crystal & symmetry & case & observed & functional & remark & result \\
\hline
SrCaMg4Al4N8 & P1 & - & - & vdW-DF2 & - & theoretical energy gap 2.37 eV \\
Na2SnS2F2 & C2/m & - & - & r2SCAN meta-GGA & - & n-type DOS effective mass 2.5 m₀; conduction-band effective DOS at 300 K 9.8e+19 per cm³; energy difference between the first and second conduction bands 3.28 eV; effective mass of a hole (m*_h) 0.70 m₀; effective hole mass for density of states calculations 2.2 m₀; effective DOS N_v (T = 300 K) 8.2e+19 per cm³ \\
LaY4Se5 & C2/m & - & - & r2SCAN meta-GGA & - & mean Bader charge on lanthanum atoms 1.41 e; mean Bader charge on yttrium atoms 1.71 e; mean Bader charge on selenium atoms -1.65 e \\
Li2Ge2AsP & Pm & - & - & PET-OMat-S (machine-learned potential) & - & average volume per atom 19.5 A^3/atom \\
BiVO2(SeO3)2 & P21/c & - & - & DFT (PBEsol) & - & enthalpy of formation -1.40 eV atom⁻¹ \\
potassium hexahydroxyplumbate (K2Pb(OH)6) & R-3 & Cl on the O site (Cl_O) & - & r²SCAN with HSE06 band edges & - & N_unpaired (q = +1) 0.00; N_unpaired (q = 0) 1; N_unpaired (q = -1) 0.00 \\
Ti2TaNb5 & I4/mmm & - & - & r2SCAN meta-GGA & - & electron occupation of the 3d subshell per titanium atom 2.8; E_F-referenced center of mass of the occupied Ti 3d partial DOS -1.25 eV; electron occupation of the 5d subshell per tantalum atom 4.0; E_F-referenced center of mass of the occupied Ta 5d partial DOS -1.63 eV; electron occupation of the 4d subshell per niobium atom 4.3; E_F-referenced center of mass of the occupied Nb 4d partial DOS -1.64 eV \\
Ir2Si & Pnma & dilute B on the Si site (B_Si) & - & r2SCAN meta-GGA & with a chemical potential of -1.7 eV for the replaced atom & solution energy relative to the elemental solute 0.27 eV \\
silver metasilicate (Ag2SiO3) & Cmc21 & (100) face & - & r2SCAN meta-GGA & - & VBM depth below vacuum 5.93 eV \\
K2TiTeS2 & Cmcm & - & - & r²SCAN+rVV10 & - & enthalpy of formation -1.47 eV atom⁻¹ \\
Ta2NiP & Amm2 & - & - & r2SCAN meta-GGA & - & mean Bader charge on tantalum atoms 1.15 e; mean Bader charge on nickel atoms -0.88 e; mean Bader charge on phosphorus atoms -1.42 e \\
Cu2As2O7 & C2/m & - & Cu2As2O7 (C2/c): volume 12.40 Å³/atom (293 K, diffraction) & r2SCAN meta-GGA & - & average volume per atom 12.3 A^3/atom \\
HfAuN & R-3m & - & - & r²SCAN+SOC & - & theoretical HOMO-LUMO gap 0.000 eV \\
C40H42 & P-1 & at 1 GPa & - & mBEEF & doubtful & m_h* (harmonic average over directions) 3.149 m₀ \\
CsYTeSe & R3m & - & - & DFT (PBEsol) & - & C33 68.23 GPa; C44 19.79 GPa; Poisson's ratio ν_H in the Hill approximation 0.260; polycrystalline longitudinal sound velocity 3.385 km s⁻¹; v_t (polycrystal) 1.928 km s⁻¹; Debye characteristic temperature from elastic data 196.1 K \\
GaSiTe3 & P-31m & - & - & r²SCAN+rVV10 & - & average vibrational frequency of the gallium atoms 109 cm⁻¹; average vibrational frequency of the silicon atoms 333 cm⁻¹; average vibrational frequency of the tellurium atoms 99 cm⁻¹ \\
Li3Pm2TmSe6 & C2/m & - & - & r2SCAN meta-GGA & 4f levels left out & formation energy relative to the convex hull 4 meV/atom; density ρ 5.52 g/cc \\
Mo(110) on Si3N4(0001) (β-silicon nitride structure) & - & - & - & r²SCAN+rVV10 & this method failed its lab check & interface separation energy 3.08 J/m²; work of adhesion (capped at twice the metal surface energy) 3.08 J/m²; equilibrium contact angle 95 degrees \\
MoSi2-type Ti2Pd & I4/mmm & - & - & MACE-MPA-0 (machine-learned potential) & - & softest optical mode frequency at q = 0 (negative if unstable) 152.1 cm⁻¹ \\
SrGaZr2N4 & Cmcm & - & - & r2SCAN meta-GGA & - & PDOS(E_F) of strontium 4d orbitals per eV per atom of Sr 0.077; PDOS(E_F) of gallium 4s orbitals per eV per atom of Ga 0.010; PDOS(E_F) of gallium 4p orbitals per eV per atom of Ga 0.018; PDOS(E_F) of zirconium 4d orbitals per eV per atom of Zr 0.57; PDOS(E_F) of nitrogen 2p orbitals per eV per atom of N 0.059 \\
Sc3Ag4Ge2 & P-62m & - & - & r2SCAN meta-GGA & - & average interband contribution to Im(ε) in the 800–2500 nm range 19 \\
La2PdAu3Si4 & P-4m2 & - & - & r2SCAN meta-GGA & - & V_zz at the La nucleus 3.08 ×10²¹ V/m²; asymmetry parameter of the electric field gradient at La 0.36; magnitude of C_Q(La) 15.3 MHz; La NQR frequency ν_NQR (highest line) 3.24 MHz; V_zz at the Pd nucleus -3.51 ×10²¹ V/m²; asymmetry parameter of the electric field gradient at Pd 0.00 \\
LuRh2(111) [Fd-3m] with a FePt(101) [P4/mmm] overlayer & - & - & - & r²SCAN+rVV10 & - & work of separation per unit area 3.95 J/m²; shortest nearest-neighbour distance across the interface 2.60 Å; contact potential -0.43 eV \\
MgIrBi & F-43m & - & - & r2SCAN meta-GGA & - & electron occupation of the 5d subshell per iridium atom 8.5; E_F-referenced center of mass of the occupied Ir 5d partial DOS -2.23 eV; electron occupation of the 6s subshell per bismuth atom 1.8; E_F-referenced center of mass of the occupied Bi 6s partial DOS -11.38 eV; electron occupation of the 6p subshell per bismuth atom 3.5; E_F-referenced center of mass of the occupied Bi 6p partial DOS -3.71 eV \\
Nb3B4 & Immm & - & - & MS0 & doubtful: it includes the strain energy of another functional's geometry & enthalpy of formation -0.73 eV atom⁻¹ \\
Ca8Ga2Si & C2/m & - & - & r2SCAN meta-GGA & metallic, and in good metals electrons carry most of the heat & ratio of bulk modulus to shear modulus 1.52; speed of longitudinal sound waves 4.64 km s⁻¹; shear sound velocity 2.75 km s⁻¹; mean sound velocity v_m 3.04 km s⁻¹; Debye temperature θ_D 291 K; κ_min 0.58 W/(m·K) \\
CaNiRuAs2 & I-4m2 & - & - & r2SCAN meta-GGA & - & PDOS(E_F) of calcium 3d orbitals per eV per atom of Ca 0.34; PDOS(E_F) of nickel 3d orbitals per eV per atom of Ni 0.64; PDOS(E_F) of ruthenium 4d orbitals per eV per atom of Ru 0.92; PDOS(E_F) of arsenic 4s orbitals per eV per atom of As 0.027; PDOS(E_F) of arsenic 4p orbitals per eV per atom of As 0.36 \\
L12 CrPt3 & - & - & ordered moment 2.22 μB (for Cr, 300 K, ordered alloy) & PBEsol+SOC & - & electronic density of states near the Fermi level (within about 0.4 eV) 1.069 states/eV per atom; largest on-site spin moment 2.644 μB; maximum absolute site-resolved orbital moment m_orb 0.148 μB \\
Zn2STe & P3m1 & - & - & HSE06 hybrid DFT & - & average volume per atom 24.3 A^3/atom \\
K3NpO4(OH)2·2H2O & P21/c & - & - & r2SCAN meta-GGA & - & avg. on-site spring constant k of K 42 N/m; avg. on-site spring constant k of Np 895 N/m; avg. on-site spring constant k of O 299 N/m; avg. on-site spring constant k of H 245 N/m \\
La3ZnAlSe7 & P63 & - & - & r²SCAN+rVV10 & - & magnitude of C_Q(Zn) 43.7 MHz; Zn NQR frequency ν_NQR (highest line) 13.1 MHz; V_zz at the Al nucleus -0.142 ×10²¹ V/m²; asymmetry parameter of the electric field gradient at Al 0.00; magnitude of C_Q(Al) 0.504 MHz; Al NQR frequency ν_NQR (highest line) 0.151 MHz \\
KNa11 & P6/mmm & - & - & r2SCAN meta-GGA & - & CIE L* 98; CIE 1976 a* coordinate 0.00; b* 1; CIELAB chroma 1 \\